Simulation summary

Sr2PdZn2 (C2/m) / r2SCAN meta-GGA (remark: metallic, and in good metals electrons carry most of the heat) / Pugh's ductility index (B/G): 2.68 / v_l: 3.26 km/s / v_t: 1.63 km/s / average sound velocity: 1.83 km/s / Debye temperature θ_D: 183 K / minimum lattice thermal conductivity: 0.41 W/m·K
indium monoselenide (0001) [P63/mmc]/cubic germanium(111) junction / r²SCAN+rVV10 / work of separation: 0.574 J m⁻² / shortest interatomic distance across the interface: 3.42 angstrom / dipole-induced potential shift at the interface: -0.0542 eV
calcium magnesium silicide (#62), Mg self-interstitial, at the defect's most favorable μ limit / r²SCAN with HSE06 band edges (remark: further charges may be stable) / formation energy (E_F = E_g/2): 2.70 eV
Sr2PtAuGa4 (Amm2) / r2SCAN meta-GGA / lightness (L*): 76 / CIELAB a*: 5 / b*: 5 / C*: 7
BaCe2O4 (Pnma) / r²SCAN+U / b-axis electron effective mass: 0.65 m0 / c-axis electron effective mass: 0.82 m0 / a-axis electron effective mass: 1.1 m0
HgPb2I4 (#12) / rev-vdW-DF2 / lowest zone-center optical phonon frequency (negative if imaginary): 16.12 cm⁻¹
BTe (#42) / rev-vdW-DF2 / V/N: 21.1 Å3/atom
YBiO4 (#13), electrons / r²SCAN with spin–orbit coupling / Seebeck coefficient S at T = 900 K and doping concentration 1e+18 cm⁻³: -530 uV/K / Seebeck coefficient S at T = 900 K and doping concentration 1e+19 cm⁻³: -336 uV/K / Seebeck coefficient S at T = 900 K and doping concentration 1e+20 cm⁻³: -158 uV/K
Tl3Ce2VSe6 (#12) / r²SCAN+rVV10 / Ce-site μ_spin magnitude (incl. SOC): 0.79 μB / V-site μ_spin magnitude (incl. SOC): 2.26 μB / spin contribution to the total magnetic moment with SOC: 2.51 μB per formula unit
macedonite (lead titanate), Ti-site Se, 1 of 8 replaced / HSE06 hybrid DFT (remark: doubtful: it includes the strain energy of another functional's geometry) / energy of substitution: 8.39 eV
HoCu4In (#216) / r2SCAN meta-GGA (remark: metallic, and in good metals electrons carry most of the heat) / Pugh's ductility index (B/G): 1.97 / v_l: 4.53 km/s / v_t: 2.49 km/s / average sound velocity: 2.78 km/s / Debye temperature θ_D: 334 K / minimum lattice thermal conductivity: 0.86 W/m·K
CuAsTeSe(001) surface (#62) / r²SCAN+rVV10 / valence band maximum below the vacuum level: 4.87 eV
Pa2CrSi2 (#71) / r2SCAN meta-GGA / maximum atomic magnetic moment μ_max: 2.66 μB / μ_0M: 0.00 T / magnitude of the spin polarization at the Fermi level: 0.00 % / energetic preference for ferromagnetism over the lowest-lying alternative ordering: -4 meV per magnetic atom
B2 AuZn (#221) / r2SCAN meta-GGA / electron–phonon coupling constant λ: 0.74 / share of the total EPC constant due to the three lowest-frequency phonon branches: 86 % / superconducting T_c: 1.4 K / T_c^aniso: 1.6 K / T_c^McMillan: 1.6 K / T_c^AD: 1.7 K [experiment: superconducting temperature 0.4 K (CsCl type)]
Sr2Rh3PtSn4 (#115) / r2SCAN meta-GGA / 5p-projected electron count per Sn site in the occupied bands: 2.8 / occupied Sn 5p band center relative to the Fermi level: -3.10 eV
Ti2In5 (#127), Ti-site Ag, 1 of 8 replaced / HSEsol / density of states N(E) averaged over approximately E_F ± 0.4 eV: 0.480 states/eV per atom
LiZn2GaPb (#119) / PET-MAD-S 1.6 (machine-learned potential) / lowest zone-center optical phonon frequency (negative if imaginary): 23.66 cm⁻¹
barite-type lead chromate(101) surface, treated as non-magnetic / r²SCAN+rVV10 / surface energy per unit area: 0.44 J m⁻²
neighborite (sodium magnesium fluoride) / r²SCAN0 / V/N: 10.9 Å3/atom [experiment: volume 11.28 Å³/atom (diffraction)]
Bi2Te3 (Fmm2) / r²SCAN with spin–orbit coupling (remark: The undoped crystal's own electrons and holes change the coefficient by 10 μV/K or more up to 10¹⁹ per cm³ at 300 K, up to 10²⁰ at 600 K and up to 10²⁰ at 900 K, and the second set's often at heavier doping and lower temperature too. Those values, of which some even have their sign reversed, hang on the gap, and on giving electrons and holes the same relaxation time. r2SCAN usually makes a gap too narrow. HSE06 gives these bands a gap of 0.17 eV) / intrinsic electrical conductivity in the c direction divided by the relaxation time at 300 K: 0.23 ×10¹⁸ per Ω m s / intrinsic electrical conductivity in the c direction divided by the relaxation time at 600 K: 2.4 ×10¹⁸ per Ω m s / intrinsic electrical conductivity in the c direction divided by the relaxation time at 900 K: 6.1 ×10¹⁸ per Ω m s
cubic tantalum carbide (100)/cubic strontium selenide (100) junction / r²SCAN+rVV10 / shortest interatomic distance across the interface: 3.03 angstrom / dipole-induced potential shift at the interface: 0.989 eV
La4Al2O9 (#14), Al-site Mg, site multiplicity 4, Wyckoff letter e, coordinates 0.15 0.19 0.62 / r²SCAN with HSE06 band edges (remark: further charges may be stable) / zero-phonon line for electron capture in charge state 0: 4.51 eV / relaxation energy for electron capture in charge state 0: 1.33 eV / mean energy of the phonons coupled to electron capture by a center of charge 0: 51 meV / Huang–Rhys factor S (lower bound, electron capture, q = 0): 26.0 / classical electron capture barrier ΔE_b (initial charge 0): 1.91 eV / vertical emission energy for radiative electron capture by the 0 state: 3.19 eV
Mg(0001) on MgSiN2(100) (β-NaFeO2 structure) / r²SCAN+rVV10 (remark: this method failed its lab check) / work of separation: 1.37 J m⁻² / work of adhesion (limited to the metal's work of cohesion): 1.33 J m⁻² / equilibrium contact angle: 0 degrees
CdIn2TiO6 (#146) / r2SCAN meta-GGA / theoretical band-gap energy: 2.83 eV